1. AgCd2GaSe4 (space group I-42m): GW (G0W0@r²SCAN) calculated min. direct gap 1.56 eV, quasiparticle weight at the valence band maximum 0.76, quasiparticle renormalization factor Z at the CBM 0.79, calculated band gap including spin-orbit coupling 1.51 eV, calculated direct band gap with SOC 1.51 eV [observed: AgCd2GaSe4 (phase not stated): band gap 1.74 eV (77 K, approximate value); AgCd2GaSe4 (Pmn21): band gap 1.7 eV (293 K, optical absorption edge)]
2. C12H44Cl6N6O4 (space group P-1): hybrid DFT (HSE06) calculated min. direct gap 6.83 eV, calculated band gap including spin-orbit coupling 6.73 eV
3. PbCdUO6 (space group Cmmm): hybrid DFT (HSE06) calculated min. direct gap 1.55 eV
4. BaCu3NbO5 (space group P2221): hybrid DFT (HSE06) calculated min. direct gap 2.28 eV, density 5.61 g/cm3
5. BaLi2Nb4O8 (space group P21/m): hybrid DFT (HSE06) calculated min. direct gap 1.66 eV, calculated band gap including spin-orbit coupling 1.60 eV
6. I3O9Yb (space group P21/c): hybrid DFT (HSE06) calculated min. direct gap 4.37 eV
7. Ta2NbO8 (space group P-1): hybrid DFT (HSE06) calculated min. direct gap 4.35 eV
8. CuF6Ta (space group C2/m): hybrid DFT (HSE06) calculated min. direct gap 3.33 eV, calculated band gap including spin-orbit coupling 3.21 eV, calculated direct band gap with SOC 3.24 eV
9. β-Bi2Mo2O9: HSE06+D3 (remark: D3 may have made this false) calculated min. direct gap 3.81 eV [observed: optical gap 2.7 eV (direct transition assumed, diffuse reflectance Tauc plot)]
10. Cs2S2 (dicesium disulfide) (space group Immm): hybrid DFT (HSE06) calculated min. direct gap 2.95 eV, calculated band gap including spin-orbit coupling 2.70 eV
11. B2O5Si (space group Pbam): hybrid DFT (HSE06) calculated min. direct gap 8.40 eV
12. GeO5Sr3 (space group I4/mcm): hybrid DFT (HSE06) calculated min. direct gap 4.40 eV, calculated band gap including spin-orbit coupling 4.40 eV